Calculated properties

Compound; Symmetry; Case; Functional; Remark; Result; measured
GdNi2P2; I4/mmm, No. 139; -; DFT (r2SCAN); -; "unscreened plasma energy of free electrons 4.02 eV; least unscreened plasma energy over polarisations 3.80 eV; lowest plasmon 18.42 eV; sunlight absorbed by an opaque piece 48 %; daylight through a 10 nm film 30 %; width of hyperbolic range 0.00 eV"; -
PbCdSTe; R3m; -; DFT (r2SCAN); -; formation energy -0.5 eV per atom; -
ordered MgTe0.25S0.75; Pm-3m, No. 221; -; DFT (r2SCAN); -; net magnetic moment 0.0 μB per atom; -
K2GaAlTe4; I-42m; (211) surface; r²SCAN+rVV10; -; surface energy 0.4 J/m²; -
C6H6N4O3Pb; P-1, No. 2; carbon vacancy defect, chemical potentials from equilibrium with the compound's decomposition products, position 2i, (x, y, z) = (0.16, 0.91, 0.64); r²SCAN+rVV10 with HSE06 band edges; Its formation energy is below zero at every Fermi level, so either the crystal takes up this defect in bulk, or a competing phase that would limit it isn't listed; formation energy with Fermi level in mid gap -0.25 eV; -
IrPt3Zn4; P4/mmm, No. 123; -; DFT (r2SCAN); -; "shear modulus 66.8 GPa; Young's modulus 181 GPa; Poisson ratio 0.35; density 15.4 g/cm³; hydrostatic bulk modulus 201 GPa; universal anisotropy index 1.7"; -
CdGePBi; I2_12_12_1, No. 24; -; DFT (r2SCAN); -; "density 6.323 g/cm³; mean distance to the nearest neighbour 2.530 Å; lattice constant a 5.900 Å; lattice constant b 6.282 Å; lattice constant c 12.05 Å; mean distance from the Bi site to its 4 nearest neighbours 2.795 Å"; -
PrNi2In; Pmma, No. 51; -; DFT (r2SCAN); -; "mean Bader charge (Pr) 1.36 e; mean Bader charge (Ni) -0.48 e; mean Bader charge (In) -0.41 e"; -
LaCo2B2N; I4/mmm, No. 139; -; DFT (r2SCAN); -; "colour CIELAB (L*) 77; colour CIELAB (a*) 1; colour CIELAB (b*) 0.00; colour CIELAB (C*) 1"; -
La6RhCo2; P-31m, No. 162; (11-20) face, thickness t = 10.4 Å; AM05; -; computed band gap 0.0 eV; -
Sr5Ge3F; I4/mcm, No. 140; -; DFT (r2SCAN); -; "plasma frequency 1.06 eV; rms Fermi velocity 1.69 ×10⁵ m/s; resistivity times mean free path 81.3 ×10⁻¹⁶ Ω m²; lowest plasma frequency 0.93 eV; highest plasma frequency 1.27 eV; resistivity times mean free path along best axis 54.6 ×10⁻¹⁶ Ω m²"; -
inverse spinel Fe2TiO4; Imma, No. 74; -; rev-vdW-DF2; in the model cell's axes, which needn't be the real crystal's; "elastic constant C11 212 GPa; elastic constant C12 124 GPa; elastic constant C13 139 GPa; elastic constant C33 221 GPa; elastic constant C44 45.4 GPa; elastic constant C66 28.4 GPa"; -
Mn3VS8; P6_3mc, No. 186; -; hybrid DFT (HSE06); -; computed band gap 0.0 eV; -
Y2CrZnC; P4/mmm, No. 123; -; DFT (r2SCAN); -; mean interband ε2 from 800 to 2500 nm 20; -
Bi4MgS7; Cm, No. 8; -; r²SCAN+rVV10 shifted to the HSE06 gap; -; "computed onset above band gap 0.08 eV; onset of direct absorption at 10 per μm 2.37 eV; direct absorption at 589 nm 1.8 per μm; efficiency of an ideal solar cell 0.5 μm thick by direct absorption 23.3 %"; -
RhGeSe; P2_1, No. 4; -; DFT (r2SCAN); -; "electrons per atom (filled shells, Se 4p) 4.2; band centre from the valence band top (filled shells, Se 4p) -4.01 eV"; -
Sc4Al4SO11; P1, No. 1; middle pair; hybrid DFT (HSE06); -; "computed widest gap near the Fermi level 5.227 eV; computed gap between filled and empty levels 5.227 eV; interaction energy of the pair (negative for attraction) -0.725 eV"; -
PtPd3Bi8; R-3, No. 148; substitutional silver on the bismuth site (next to 1 Bi and 3 Pd), on 1 of 16 sublattice sites; hybrid DFT (HSE06); -; density of states within about 0.4 eV of the Fermi level 0.366 states/eV per atom; -
NaSr4B3N6; Im-3m, No. 229; -; DFT (r2SCAN); -; isochoric specific heat at 298 K 0.530 J/(g K); -
Ba25SnF54; P1, No. 1; -; DFT (r2SCAN); -; volume 20 Å³ per atom; -
C-type La2O3; -; substitutional praseodymium on the lanthanum site, 24d site (0.28, 0, 0.25); r²SCAN with HSE06 band edges; "further charges may be stable; 4f levels left out"; "transition level above valence band (0/-1) 4.64 eV; transition level below conduction band (0/-1) 0.28 eV"; -
Rb3Sn2(SO4)2Cl3; C2/m; -; r²SCAN with spin–orbit coupling; -; r2SCAN gap with the coupling 3.30 eV; -
ordered Hg0.75Zn0.25S; I-42m, No. 121; -; GAM; -; lowest optical phonon at the zone centre (negative if imaginary) 29.73 cm⁻¹; -
TiRhPdCu; Pmmm, No. 47; -; DFT (r2SCAN); -; "plasma energy (a) 2.4 eV; plasma energy (b) 2.7 eV; plasma energy (c) 3.1 eV"; -
FeSb2O4; P42/mbc; -; DFT (PBEsol); -; volume 15 Å³ per atom; volume 15.58 Å³/atom (diffraction)
Ba2Pd4Si3; Cmce; -; DFT (r2SCAN); -; "absorption of a small sphere in water (400 to 700 nm) 21 μm²/μm³; absorption of a small sphere in water (700 to 1350 nm) 6.4 μm²/μm³"; -
Hg4BeSe5; I-4, No. 82; -; r²SCAN+rVV10; -; "bulk over shear modulus 3.26; longitudinal sound speed 3.24 km/s; transverse sound speed 1.51 km/s; mean sound speed 1.70 km/s; Debye temperature 171 K; minimum lattice thermal conductivity 0.40 W/(m K)"; -
C13H8Br2ClNO; P-1, No. 2; -; r²SCAN with spin–orbit coupling; -; "valence spin splitting 0.00 meV; valence spin splitting coefficient α 0.00 eV Å; conduction spin splitting 0.00 meV; conduction spin splitting coefficient α 0.00 eV Å"; -
CaFe2ScN3; Pmmn, No. 59; -; DFT (r2SCAN); -; "largest atomic moment 2.75 μB; magnetisation 0.00 T; lead of parallel spins over the best other order -279 meV per magnetic atom"; -
LaRuSn; Pnma, No. 62; -; DFT (r2SCAN); -; "interband ε2 (3 eV) 14; interband ε2 (5 eV) 11"; -
CdTe; P6_422, No. 181; -; HSE06 with spin–orbit coupling; -; "undoped conductivity over relaxation time (a, 600 K) 0.0012 ×10¹⁸ per Ω m s; undoped conductivity over relaxation time (a, 900 K) 0.030 ×10¹⁸ per Ω m s; undoped conductivity over relaxation time (c, 600 K) 0.0019 ×10¹⁸ per Ω m s; undoped conductivity over relaxation time (c, 900 K) 0.044 ×10¹⁸ per Ω m s"; -
ordered Cd0.5Zn0.5Al2O4; F-43m, No. 216; -; DFT (r2SCAN); -; volume 10 Å³ per atom; -